First-principles data

compound	space group	case	experiment	functional	remark	result
Mg4TeSe3	Pm-3m	+2% biaxial strain in the (111) plane, other dimensions held	-	DFT (PBEsol)	without LO-TO splitting	ω_max(Γ) 254 cm-1
Ir2Pt	Immm, No. 71	-	-	DFT (r2SCAN)	-	bare conduction-electron plasma energy Ep 8.07 eV; minimum unscreened plasma energy over polarizations 7.72 eV; plasmonic figure of merit −ε′/ε″ at 633 nm 0.70; solar absorptance at zero transmittance 20 %; daylight transmittance of a 10 nm film 10 %; spectral width of the hyperbolic regime 0.00 eV
Fr2LiPS4	Fddd, No. 70	-	-	r2SCAN+rVV10	-	splitting of the top two valence bands 0.00 eV
Gd2Al	Pnma	-	-	DFT (r2SCAN)	-	average volume of gadolinium atoms by Bader partitioning 23.0 Å³; average volume of aluminum atoms by Bader partitioning 35.1 Å³
Rb2CuPo2	Ibam	+1.5% biaxial strain in the (001) plane, other dimensions held	-	DFT-LDA	-	calculated Eg 0.00 eV
Y2GaP	Cmcm	-	-	DFT (r2SCAN)	-	E_f -1.31 eV atom⁻¹
monoclinic ZrO2	-	defect pair of zirconium-site germanium and an oxygen vacancy	-	DFT (r2SCAN)	-	E_bind (energy released on pairing) for Ge_{Zr}^0 + V_{O}^2+ → (Ge_{Zr}-V_{O})^2+ 0.75 eV; E_bind (energy released on pairing) for Ge_{Zr}^2- + V_{O}^2+ → (Ge_{Zr}-V_{O})^0 2.18 eV; E_bind (energy released on pairing) for Ge_{Zr}^2- + V_{O}^+ → (Ge_{Zr}-V_{O})^- 1.69 eV; E_bind (energy released on pairing) for Ge_{Zr}^2- + V_{O}^0 → (Ge_{Zr}-V_{O})^2- 1.16 eV
Mg7Al22O40	Cm	-	-	DFT (r2SCAN)	signs depend on the cell's orientation	e11 coefficient -0.08 C m⁻²; e12 coefficient 0.05 C m⁻²; e13 coefficient -0.07 C m⁻²; e15 coefficient -0.02 C m⁻²; e24 coefficient 0.01 C m⁻²; e26 coefficient 0.06 C m⁻²
Ca2Ni2Al	Immm, No. 71	-	-	PBEsol+DMFT	-	calculated Eg 0.00 eV
Nb6FePt	Pm-3, No. 200	-	-	DFT (r2SCAN)	-	largest local spin moment inside an integration sphere 2.64 μ_B
Fe3(PO4)(OH)6·3H2O	C2, No. 5	-	-	r2SCAN+U+rVV10	-	mass per unit volume 2.71 g/cm³; decomposition energy ΔEd (compound minus competing phases) 33 meV per atom
gamma-Sr3WO6	-	-	-	DFT (r2SCAN)	-	bandgap pressure coefficient αP 14.3 meV/GPa; calculated band gap volume deformation potential -1.55 eV; calculated dE_g^dir/d ln V -1.56 eV; bulk modulus −V(∂P/∂V) 108 GPa
La3ZnO	Imma, No. 74	-	-	r2SCAN+rVV10	-	L* 84; CIELAB a* (+ red, − green) -4; CIELAB b* 4; CIELAB chroma C* 6
Ti4AlC2Sb	P-6m2	-	-	DFT (r2SCAN)	-	Bader partial charge averaged over Ti sites 1.47 e; Bader partial charge averaged over Al sites -0.82 e; Bader partial charge averaged over C sites -2.09 e; Bader partial charge averaged over Sb sites -0.89 e
Cr3Si-type Nb3Rh	-	+2% biaxial strain in the (111) plane	-	MACE-MPA-0 (machine-learned potential)	-	lowest q = 0 optical phonon frequency ν_opt (minus sign if imaginary) 97.60 cm-1
ZrSi2O6	C2/c, No. 15	-	-	DFT (r2SCAN)	-	modulus of elasticity in shear 57.3 GPa; Young modulus 144 GPa; Poisson's coefficient ν 0.26; mass per unit volume 3.50 g/cm³; bulk modulus −V(∂P/∂V) 99.4 GPa; elastic anisotropy index Aᵁ 0.52
Be2MnTe3	Imm2, No. 44	-	-	r2SCAN+rVV10	-	mean atomic volume 25.0 Å3/atom
RbNdS2	R-3m, No. 166	-	-	r2SCAN+rVV10 shifted to the HSE06 gap	-	zero-frequency electronic refractive index 2.15; electronic dielectric constant 4.64; refractive index n (λ = 589 nm) 2.26; long-wavelength birefringence 0.103; birefringence value (Δn) at λ = 589 nm 0.130; Abbe number (νd) 14
AgCuZnSiTe4	I-4, No. 82	-	-	r2SCAN+rVV10	-	specific heat at constant volume at 298 K 0.245 J/(g K)
hexagonal Gd(OH)3	-	-	volume 9.00 Å³/atom (diffraction)	DFT (r2SCAN)	-	mean atomic volume 9.0 Å3/atom
Tl2PbPaBr8	P2/m, No. 10	-	-	r2SCAN+rVV10	-	E(VB) − E(VB−1) in the spin channel of the valence-band maximum 1.16 eV; energy separation between the spin-up and spin-down valence-band maxima 1.17 eV
C14 Mo2Co3Si (10-13) surface	-	-	-	DFT (r2SCAN)	-	surface energy σ 2.72 J/m2
InSe(0001) (P63/mmc) on tetragonal ScVO4(100)	-	-	-	r2SCAN+rVV10 with HSE06 band edges	-	VBM of InSe relative to ScVO4 3.32 eV; CBM of InSe relative to ScVO4 0.304 eV
PaPt2Al	P63/mmc, No. 194	-	-	DFT (r2SCAN)	-	reflectance at 450 nm 38 %; reflectance at 550 nm 44 %; reflectance at 633 nm 49 %; reflectance at 650 nm 50 %
LiHgSBr	Pmma	-	-	r2SCAN+rVV10	-	effective hole mass parallel to b 1.7 mₑ; hole mass along the a-axis 1.8 mₑ; hole effective mass along the c axis 5.0 mₑ
orthoferrite EuFeO3	-	-	density 7.34 g/cm³ (orthorhombic)	r2SCAN+U	-	modulus of elasticity in shear 83.2 GPa; Young modulus 217 GPa; Poisson's coefficient ν 0.30; mass per unit volume 7.31 g/cm³; bulk modulus −V(∂P/∂V) 183 GPa; elastic anisotropy index Aᵁ 0.16
ScTaRuIr	F-43m, No. 216	tantalum-site zirconium, 1 in 8	-	AM05	doubtful: it includes the strain energy of another functional's geometry	substitution energy -0.85 eV
α-PbO2-type MgF2	-	magnesium interstitial	-	hybrid DFT (HSE06)	further charges may be stable	trap level Et − Ev (2+/+) 8.41 eV; trap depth Ec − Et (2+/+) 1.25 eV
InGaPSb	P3m1	-	-	WC	-	calculated Eg 0.00 eV
SrScPt2Cu	I-4m2, No. 119	-	-	DFT (r2SCAN)	-	Sr-site Vzz 5.53 ×10²¹ V/m²; ηQ(Sr) 0.00; magnitude of the Sr quadrupole coupling constant 40.8 MHz; maximum strontium nuclear quadrupole resonance (NQR) frequency 6.80 MHz; Sc-site Vzz 2.01 ×10²¹ V/m²; ηQ(Sc) 0.00
Rh4Zn2InSn	P4/mmm, No. 123	-	-	DFT (r2SCAN)	-	bulk modulus K 187 GPa
Rb2NaLuBr6	Fm-3m, No. 225	-	-	r2SCAN+rVV10 shifted to the HSE06 gap	-	photon energy at which the direct absorption coefficient reaches 10 μm⁻¹ 5.87 eV; direct contribution to the absorption coefficient at 589 nm 0.00 per μm; photovoltaic efficiency limit of a 0.5 μm film from direct optical transitions 0.0 %